Simulation summary

r2SCAN+rVV10 predicts that La3 Sc1 Se6 (space group Cmc2_1) has a volume of 30 Å³ per atom.

Measurements on Cr3Ir (Pm-3n) find a volume of 12.85 Å³/atom (diffraction). r²SCAN predicts that A15 Cr3Ir has a volume of 13 Å³ per atom.

rev-vdW-DF2 gives HfBr2I2 (space group Cmmm) a volume of 35 Å³ per atom.

r2SCAN+rVV10 gives B2 N1 P1 (space group Pm) a volume of 13 Å³ per atom.

r²SCAN gives Ga1 N2 Ti5 Zn2 (space group P-6m2) a volume of 14 Å³ per atom.

r2SCAN+rVV10 gives Bi1 Dy2 Rb3 Te6 (space group C2/m) a volume of 37 Å³ per atom.

In experiments on Bi (R-3m), the volume is 34.99 Å³/atom (4 K, diffraction). GGA-PBEsol predicts that Bi (space group P6_3/mmc) has a volume of 30 Å³ per atom.

r²SCAN predicts that In3 Nb12 Ru1 (space group Pmmm) has a volume of 18 Å³ per atom.

Experiment gives In1 Te1 (Fm-3m) a volume of 29.22 Å³/atom (diffraction). BEEF-vdW predicts that In1 Te1 (space group Fm-3m) has a volume of 32 Å³ per atom.

r²SCAN gives Au3 Mn1 (space group P6_3/mmc) a volume of 17 Å³ per atom.

r2SCAN+rVV10 gives Ca1 S16 Ti8 (space group P-3m1) a volume of 20 Å³ per atom.

r²SCAN predicts that Mg1 N4 Nb2 Zn1 (space group R3m) has a volume of 11 Å³ per atom.

r2SCAN+rVV10 predicts that Ag3 Al2 Ba1 (space group Cmcm) has a volume of 22 Å³ per atom.

r²SCAN predicts that K2Hf3Se6 (space group C2/m) has a volume of 27 Å³ per atom.

GGA-PBEsol gives Mo5 Sc1 (space group C2/m) (pressurized to 12 GPa) a volume of 15 Å³ per atom.

BEEF-vdW predicts that Cr1 Mo2 N2 Si1 (space group P4mm) has a volume of 11 Å³ per atom.

r2SCAN+rVV10 predicts that Cd2 S1 Se1 Sn2 Te2 (space group Pm) has a volume of 27 Å³ per atom.

r²SCAN predicts that La5 Mg4 Sn1 (space group P4/mmm) has a volume of 32 Å³ per atom.

r2SCAN+D3(BJ) gives ZrSn2Se6 (space group C2/m) a volume of 26 Å³ per atom.

r²SCAN gives Hf2 Nb2 Zn1 (space group I4/mmm) a volume of 19 Å³ per atom.

rVV10 gives C2H6Hg2O6S2 (space group C2/c) (pressurized to 6 GPa) a volume of 11 Å³ per atom.

r²SCAN gives Co2 Fe1 (space group P-3m1) a volume of 11 Å³ per atom.

r²SCAN gives Al1 Sr5 Zn4 (space group P4/mmm) a volume of 30 Å³ per atom.

r²SCAN gives Sr2EuSbO6 (space group P21/c) a volume of 14 Å³ per atom.

Measurements on AgInSe2 (I-42d) find a volume of 27.00 Å³/atom (diffraction). GGA-PBEsol predicts that AgInSe2 (space group R-3m) has a volume of 22 Å³ per atom.

HSE predicts that Al1 Nb1 O6 Sr2 (space group P4/mmm) (P4/mmm ordered phase, 67% dissimilar pairs) has a volume of 12 Å³ per atom.

r²SCAN gives Ca5Ag4Al (space group P4/mmm) a volume of 25 Å³ per atom.

SevenNet-l3i5 (machine-learned potential) gives CsRb2TeF (space group P4/mmm) a volume of 37 Å³ per atom.

r²SCAN predicts that Cu2 Fe1 Se4 Si1 (space group I-42m) has a volume of 21 Å³ per atom.

LDA predicts that In2 Ir1 Mg4 Pd1 (space group P-6m2) has a volume of 19 Å³ per atom.

GGA-PBEsol gives Ca2 Mg1 Se7 Si2 (space group P-42_1m) a volume of 27 Å³ per atom.

r²SCAN gives Mg1 O3 Zn2 (space group P31m) a volume of 12 Å³ per atom.